DFT (PBEsol) run on cubic KTO, at 10 GPa finished: V/N = 12.2 A^3/atom; vs experiment: KTaO3 (Pm-3m) at ambient pressure: volume = 12.69 Å³/atom (298 K, diffraction)
r2SCAN+rVV10 run on Cs2Po4TaTl [I-42m, tetragonal] finished: V/N = 44.2 A^3/atom